Calculated properties

Crystal  Space group  System  Theory  Atomic volume [Å³/atom]  experiment
gallium fluoride  P6<sub>3</sub>/mmc  -  r²SCAN+D4  14.6  GaF3 (R-3c): volume = 11.77 Å³/atom (293 K, diffraction)
Zr<sub>6</sub>Mn<sub>7</sub>  C2/m  -  r2SCAN  18.0  -
Li<sub>2</sub>PbRh<sub>2</sub>O<sub>6</sub>  C2/m  -  r2SCAN  11.7  -
Fe7C3  P63mc  -  r2SCAN  9.1  Fe7C3 (Pnma): volume = 9.31 Å³/atom (diffraction)
BaLa<sub>4</sub>Si<sub>3</sub>O<sub>13</sub>  P-3  -  r2SCAN  14.5  -
UI3Cl  C2/m  -  r²SCAN+rVV10  38.3  -
Si<sub>3</sub>CSn<sub>2</sub>  Imm2  (100)-plane biaxial strain: -1.5%  PBEsol  20.1  -
boron carbide  Cm  -  r2SCAN  7.2  -
HfSn<sub>2</sub>S<sub>4</sub>Se<sub>2</sub>  Cm  -  r²SCAN+D3(BJ)  24.1  -
γ-bismuth tungstate  -  -  RPBE  15.7  volume = 13.55 Å³/atom (diffraction)
CaZnGa<sub>3</sub>  I-4m2  -  r²SCAN+SOC  19.1  -
WRu<sub>3</sub>Si<sub>2</sub>  P4/mmm  -  PBEsol  13.0  -